Computed values

* rock-salt ZrN (Fm-3m): PET-OMAD-S (machine-learned potential) mean linear thermal expansion coefficient at 300 K 6.817 10⁻⁶/K, mean Grüneisen parameter at 300 K 1.773, heat capacity at constant pressure at 300 K 39.70 J/(mol K), entropy at 298.15 K 38.60 J/(mol K); vs measured: linear thermal expansion coefficient = 7.24 10⁻⁶/K (fcc), heat capacity = 40.4 J/(mol K) (298 K), standard entropy = 9.29 cal/(mol K) (S(298.15 K) - S(0 K))
* ordered Hf0.25Zr0.75C (Pm-3m): PET-OMAD-S (machine-learned potential) mean linear thermal expansion coefficient at 300 K 4.609 10⁻⁶/K, mean Grüneisen parameter at 300 K 1.244, heat capacity at constant pressure at 300 K 38.32 J/(mol K), entropy at 298.15 K 36.26 J/(mol K)
* ordered Mg0.75Zn0.25O (Pm-3m): PET-OMAD-S (machine-learned potential) mean linear thermal expansion coefficient at 300 K 12.09 10⁻⁶/K, mean Grüneisen parameter at 300 K 1.803, heat capacity at constant pressure at 300 K 39.66 J/(mol K), entropy at 298.15 K 32.48 J/(mol K)
* beryllium telluride BeTe (F-43m), under an applied pressure of 6 GPa: DFT (PBEsol) mean linear thermal expansion coefficient at 300 K 4.653 10⁻⁶/K, mean Grüneisen parameter at 300 K 0.722, heat capacity at constant pressure at 300 K 39.50 J/(mol K), entropy at 298.15 K 50.22 J/(mol K); vs measured: BeTe (zinc blende, F-43m) at ambient pressure: linear thermal expansion coefficient = 7.66 10⁻⁶/K (300 K)
* YScP2O8 (I-4m2): PET-OMAD-S (machine-learned potential) mean linear thermal expansion coefficient at 300 K 5.672 10⁻⁶/K, thermal expansion coefficient across the c axis at 300 K 4.999 10⁻⁶/K, thermal expansion coefficient along the c axis at 300 K 7.018 10⁻⁶/K, mean Grüneisen parameter at 300 K 0.975, heat capacity at constant pressure at 300 K 201.2 J/(mol K), entropy at 298.15 K 182.8 J/(mol K)
* CsCl-type LiAg (Pm-3m): DFT (PBEsol) mean linear thermal expansion coefficient at 300 K 31.32 10⁻⁶/K, mean Grüneisen parameter at 300 K 1.925, heat capacity at constant pressure at 300 K 47.26 J/(mol K), entropy at 298.15 K 67.14 J/(mol K)
* YScCu2 intermetallic (Fm-3m): DFT (PBE) mean linear thermal expansion coefficient at 300 K 13.92 10⁻⁶/K, mean Grüneisen parameter at 300 K 1.541, heat capacity at constant pressure at 300 K 100.56 J/(mol K), entropy at 298.15 K 165.96 J/(mol K)
* ordered Cs0.5Rb0.5Cl (P4/mmm): PET-OMAD-S (machine-learned potential) mean linear thermal expansion coefficient at 300 K 41.27 10⁻⁶/K, mean Grüneisen parameter at 300 K 1.700, heat capacity at constant pressure at 300 K 52.26 J/(mol K), entropy at 298.15 K 102.10 J/(mol K)
* ScRh intermetallic (R-3m): DFT (PBEsol) mean linear thermal expansion coefficient at 300 K 8.701 10⁻⁶/K, mean Grüneisen parameter at 300 K 1.690, heat capacity at constant pressure at 300 K 47.26 J/(mol K), entropy at 298.15 K 62.06 J/(mol K)
* ordered Zn0.75Cd0.25S (P-43m): DFT (PBEsol) mean linear thermal expansion coefficient at 300 K 6.046 10⁻⁶/K, mean Grüneisen parameter at 300 K 0.737, heat capacity at constant pressure at 300 K 45.50 J/(mol K), entropy at 298.15 K 62.14 J/(mol K)
* M'-YTaO4 (P2/c): DFT (PBEsol) mean linear thermal expansion coefficient at 300 K 7.640 10⁻⁶/K, mean Grüneisen parameter at 300 K 1.329, heat capacity at constant pressure at 300 K 114.96 J/(mol K), entropy at 298.15 K 114.12 J/(mol K); vs measured: standard entropy = 115.6 J/(mol K) (M' monoclinic, powder, 298 K, cryogenic heat capacity measurements); YTaO4 (C2/c): linear thermal expansion coefficient = 10 10⁻⁶/K (polycrystal, 298 to 1673 K, push-rod dilatometry)
* ordered K2Se0.25S0.75 (Pm-3m): PET-OMAD-S (machine-learned potential) mean linear thermal expansion coefficient at 300 K 26.95 10⁻⁶/K, mean Grüneisen parameter at 300 K 1.287, heat capacity at constant pressure at 300 K 74.91 J/(mol K), entropy at 298.15 K 122.73 J/(mol K)